DFT results

Task: estimate the r2SCAN meta-GGA result for BaAg6Se4 in P-6m2.
Answer: Ag 4d projected DOS at the Fermi level (states/eV per Ag atom) 0.009, Ba 5d projected DOS at the Fermi level (states/eV per Ba atom) 0.003 and Se 4p projected DOS at the Fermi level (states/eV per Se atom) 0.036

Experimentally, RbCoF3 (perovskite (cubic), Pm-3m) has a bulk modulus of 80.13 GPa (295 K, adiabatic, ultrasonic pulse).
Task: estimate the r2SCAN+U result for RbCoF3 in Cmcm.
Answer: B0 65 GPa

In experiments on ZnSnAs2 (I-42d), the thermal conductivity is 5.6 W/(m K) (polycrystal, 300 K, flash thermal diffusivity) and the thermal conductivity is 15 W/(m K) (chalcopyrite, 300 K).
Task: estimate the r2SCAN+rVV10 result for chalcopyrite ZnSnAs2 in I-42d.
Answer: lattice contribution to the thermal conductivity along a at 300 K (Boltzmann transport, r2SCAN functional) 17.67 W/mK, κL along b at 300 K (r2SCAN, phonon BTE) 17.67 W/mK, κL,c(300 K) from DFT (r2SCAN) + phonon BTE 18.64 W/mK, Λ50 at 300 K (phonon BTE, r2SCAN) 245.8 nm, direction-averaged phonon thermal conductivity of the isotopically pure crystal at 300 K from the Boltzmann transport equation with r2SCAN 18.48 W/mK and four-phonon (4ph) share of scattering among the phonons responsible for heat transport at 300 K from the Peierls–Boltzmann equation in r2SCAN 11.7 %

Task: estimate the r2SCAN meta-GGA result for a substitutional zirconium impurity at the yttrium site (Zr_Y) in LaY2In9 in No. 123 (1 in every 4 substituted).
Answer: density of states within about 0.4 eV of the Fermi energy 0.415 states/eV per atom

Task: estimate the r2SCAN meta-GGA result for a substitutional tantalum impurity at the hafnium site (Ta_Hf) in SrHfIr2Al in No. 119 (1 in every 5 substituted).
Answer: density of states within about 0.4 eV of the Fermi energy 0.510 states/eV per atom

Task: estimate the DFT (PBEsol) result for orthorhombic CsPbBr3 in Pnma (+1.6% uniaxial strain along [010]).
Answer: frequency of the lowest Γ-point optical mode (negative values denote imaginary frequencies) 18.72 cm-1, mean electronic dielectric constant ε∞ 4.082 and long-wavelength index of refraction (isotropic average) 2.020

Q: What does HSE06 hybrid DFT give for CdBO2(OH) in No. 14?
A: The calculated bandgap is 4.58 eV.

Task: estimate the HSE06 hybrid DFT result for Sr3SSe2 in No. 164.
Answer: frequency of the lowest Γ-point optical mode (negative values denote imaginary frequencies) 78.01 cm-1

Measurements on MnB2 (P6/mmm) find a linear thermal expansion coefficient of 5.1 10⁻⁶/K (in the basal plane, 300 K, high-temperature X-ray powder diffraction).
Task: estimate the r2SCAN meta-GGA result for AlB2-type MnB2.
Answer: average linear thermal expansion coefficient at 300 K 8.2 ×10⁻⁶ K⁻¹, mean αL (300–1000 K) 10.3 ×10⁻⁶ K⁻¹, αL (full QHA, 300 K) 8.5 ×10⁻⁶ K⁻¹, thermodynamic Gruneisen parameter (300 K) 1.29, thermal pressure slope αV·KT at 300 K 4.4 MPa/K and zero-point lattice expansion ΔV/V 1.05 % of volume

Q: What does r2SCAN with HSE06 band edges give for Sr on Sc's site in Sr2BiScO6 in P21/c (remark: further charges may be stable)?
A: The zero-phonon line (ZPL) for electron capture at q = 0 is 2.67 eV, the reorganization energy for electron capture by the q = 0 defect is 1.31 eV, the ⟨ħω⟩ (e⁻ capture, initial q = 0) is 50 meV, the lower limit on the Huang–Rhys factor for electron capture by a center of charge 0 is 26.1, the classical ΔEb for nonradiative electron capture at charge 0 is 0.35 eV and the photoluminescence peak energy for radiative recombination of a conduction-band electron with the defect in charge state 0 is 1.36 eV.

Task: estimate the r2SCAN meta-GGA result for Cu3In3O8 in No. 14.
Answer: energy separation to the next valence band of the same spin 0.00 eV

Q: What does r2SCAN meta-GGA give for Ca3Ag4Ge4(114) in No. 71 (terminated by Ag over Ge)?
A: The surface energy γ is 0.84 J/m2.